Simulation summary

| formula | symmetry | case | functional | remark | result | measured |
|---|---|---|---|---|---|---|
| gamma-Mg2GeO4 | - | at p = 7.5 GPa | WC | - | volume 10 Å³/atom | Mg2GeO4 (Fd-3m) at ambient pressure: volume 10.01 Å³/atom (diffraction) |
| Ge2OF4 | Cc | holes | r2SCAN + SOC | The holes are so heavy that they may hop rather than move in bands, which the calculation assumes | Seebeck coefficient (1e+18 cm⁻³ doping, 600 K) 788 uV/K; Seebeck coefficient (1e+19 cm⁻³ doping, 600 K) 590 uV/K; Seebeck coefficient (1e+20 cm⁻³ doping, 600 K) 392 uV/K; Seebeck coefficient (1e+21 cm⁻³ doping, 600 K) 199 uV/K | - |
| CsCoRhS3 | P2_1/m, no. 11 | - | DFT-r2SCAN | - | volume 23 Å³/atom | - |
| AgCd2GaS4 | Pmn2_1, no. 31 | - | DFT-r2SCAN | - | volume 23 Å³/atom | volume 23.30 Å³/atom (293 K, diffraction) |